| Crystal | Space group | Case | Functional | Remark | Result |
|---|---|---|---|---|---|
| triclinic AgTiO3 | P-1 | - | r2SCAN meta-GGA | - | volume 12.4 Å³ per atom |
| rhombohedral BiCuP2Se6 | R-3 | - | r²SCAN+rVV10 | - | mean Bader basin volume (Bi) 24.2 Å³; mean Bader basin volume (Cu) 16.8 Å³; mean Bader basin volume (P) 15.2 Å³; mean Bader basin volume (Se) 30.1 Å³ |
| tetragonal Cu2AuPS4 | I-42m | - | r2SCAN meta-GGA | - | energy of formation -0.25 eV per atom |
| orthorhombic BaCu2Sb4 | Fddd | - | r²SCAN+rVV10 | - | states at the Fermi level per eV per atom of its element (Ba 5d) 0.28; states at the Fermi level per eV per atom of its element (Cu 3d) 0.094; states at the Fermi level per eV per atom of its element (Sb 5s) 0.035; states at the Fermi level per eV per atom of its element (Sb 5p) 0.32 |
| orthorhombic La5As4S | Immm | - | anisotropic Eliashberg theory in r²SCAN | - | superconducting temperature by anisotropic Eliashberg theory in r2SCAN, with any correction for spin-orbit coupling 0.0 K |
| tetragonal PaNiRh2 | P4/mmm | - | r2SCAN meta-GGA | - | states at the Fermi level 0.70 per eV per atom |
| LaNiO3 | Pnma | - | r²SCAN+U | - | net moment 0.20 μB per atom |
| La2O2(CO3) | C2/c | holes | r²SCAN + spin-orbit coupling | - | Seebeck coefficient at 300 K (doping 1e+18 per cm³) 657 μV/K; Seebeck coefficient at 300 K (doping 1e+19 per cm³) 459 μV/K; Seebeck coefficient at 300 K (doping 1e+20 per cm³) 265 μV/K; Seebeck coefficient at 300 K (doping 1e+21 per cm³) 92 μV/K |
| monoclinic Mg2ZnTe3O12 | C2/m | pH: 7 | a Pourbaix diagram (r²SCAN, with tabulated energies of ions and oxides) | - | driving force to decompose in water at pH 7 and 1.23 V 0.09 eV per atom; share of its atoms other than O and H that dissolve or leave as gas at pH 7 and 1.23 V 78 %; volume of the solids with oxygen that it turns into at pH 7 and 1.23 V, over its own 0.2 |
| kesterite Cu2BeSnSe4 | - | interstitial hydrogen atom | r²SCAN+rVV10, against HSE06's band edges | - | defect's deepest level, from the nearer band edge 0.21 eV; defect's donor level, below the conduction-band bottom 0.21 eV; defect's acceptor level, above the valence-band top 1.02 eV; formation energy of interstitial H⁺ at the valence-band top 1.10 eV |
| CsCl-type NiMn | - | -0.5% biaxial strain in the (001) plane | DFT-LDA | - | density of states within about 0.2 eV of the Fermi level 0.973 states/eV per atom; mean Fermi velocity 2.983 10⁵ m/s; spin polarisation near the Fermi level -39.86 %; largest spin moment on one atom 3.271 μB; magnetocrystalline anisotropy (positive for an easy axis) -0.013 meV/atom; magnetocrystalline anisotropy per volume (positive for an easy axis) -0.183 MJ/m³ |
| La3YAu4 | P4/mmm | - | r2SCAN meta-GGA | - | electrons per atom (filled shells, Au 5d) 9.6; band centre from the Fermi level (filled shells, Au 5d) -4.89 eV |
| monoclinic Y3Al2Si4 | C2/m | - | r2SCAN meta-GGA | - | interband ε2 (0.5 eV) 73; interband ε2 (0.75 eV) 51; interband ε2 (1 eV) 41; interband ε2 (1.25 eV) 35; interband ε2 (1.5 eV) 31; interband ε2 (2 eV) 22 |
| trigonal HfNb3Sn2C2 | P3m1 | 119Sn Mössbauer resonance | r2SCAN meta-GGA | - | mean isomer shift against CaSnO3 or SnO2 1.97 mm/s |
| rhombohedral Mn3PdO8 | R-3m | - | HSE06 hybrid DFT | - | calculated least direct gap 3.09 eV |
| Ni3Co3Ga2 | Pmmm | +1.2% biaxial strain in the (001) plane | TASK | - | density of states within about 0.2 eV of the Fermi level 0.853 states/eV per atom; spin polarisation near the Fermi level -65.24 %; largest spin moment on one atom 1.800 μB |
| orthorhombic TiAgAl | Cmcm | - | r2SCAN meta-GGA | - | resistivity times mean free path along worst axis 51.0 ×10⁻¹⁶ Ω m² |
| rhombohedral GaF3·3H2O | R3m | - | r²SCAN+rVV10 | - | electron mass (in the ab plane) 0.51 m_e; electron mass (along c) 0.57 m_e |
| K2CoCl4 | P21/c | (010) surface, ending in Cl over KCl | r²SCAN+U+rVV10 | - | filled surface states above valence top 0.42 eV; tensile surface stress averaged over directions 0.0 N/m |
| orthorhombic PaS2Cl | Cmcm | - | r²SCAN+rVV10 | - | band centre from the valence band top (filled shells, Cl 3p) -4.17 eV |
| Co3W(PO4)6 | P1 | - | r²SCAN+U | - | states at the Fermi level 0.18 per eV per atom |
| monoclinic MgV2S2O4 | C2/m | - | PET-OMAD-S (machine-learned potential) | - | transverse speed of sound in a polycrystal 2.509 km/s; elastic Debye temperature 332.4 K |
| monoclinic BiScO4 | P2/c | at 300 K | r2SCAN meta-GGA | - | lattice thermal conductivity within one 100 nm grain (a) 6.2 W/(m K); lattice thermal conductivity within one 100 nm grain (b) 5.7 W/(m K); lattice thermal conductivity within one 100 nm grain (c) 7.2 W/(m K) |
| orthorhombic Bi3GaO6 | Cmc2_1 | holes | r²SCAN + spin-orbit coupling | - | Seebeck coefficient at 900 K (doping 1e+18 per cm³) 852 μV/K; Seebeck coefficient at 900 K (doping 1e+19 per cm³) 654 μV/K; Seebeck coefficient at 900 K (doping 1e+20 per cm³) 456 μV/K; Seebeck coefficient at 900 K (doping 1e+21 per cm³) 260 μV/K |
| orthorhombic Cu3Ag | Pmmn | - | r2SCAN meta-GGA | - | bulk modulus 140 GPa |
| TaAg | Cmme | - | r2SCAN meta-GGA | - | energy of formation 0.14 eV per atom |
| RbNiPdF6 | C2 | - | r²SCAN+U | - | quadrupole coupling size (Ni) 9.97 MHz; highest NQR line (Ni) 4.99 MHz |
| C4H8Li2O8 | P-1 | - | r²SCAN+rVV10 | - | energy above hull 91 meV/atom; cohesive energy 4.58 eV/atom; density 1.78 g/cm³ |
| cubic LiPt2 | Fd-3m | - | r2SCAN meta-GGA | - | reflectance (450 nm) 66 %; reflectance (550 nm) 76 %; reflectance (633 nm) 74 %; reflectance (650 nm) 74 % |
| Ge–Si0.71875Ge0.28125 heterointerface grown on Si0.15625Ge0.84375(001) | - | - | HSE06 + spin-orbit coupling | - | electron barrier from the first layer into the second -0.521 eV; hole barrier from the first layer into the second 0.470 eV; calculated first layer's gap 0.710 eV; calculated second layer's gap 0.659 eV |
| cubic Fr2NaTbI6 | Fm-3m | - | HSE06 hybrid DFT | 4f levels left out | calculated least direct gap 4.19 eV; calculated band gap with spin-orbit coupling 3.94 eV; calculated least direct gap with spin-orbit coupling 3.94 eV |
| cubic TaNiCuZn | F-43m | - | DFT (PBEsol) | - | lowest optical phonon at the zone centre (negative if imaginary) 164.2 cm⁻¹; electron-phonon coupling constant λ 0.307; electrons' mean free path at 300 K 5.662 nm |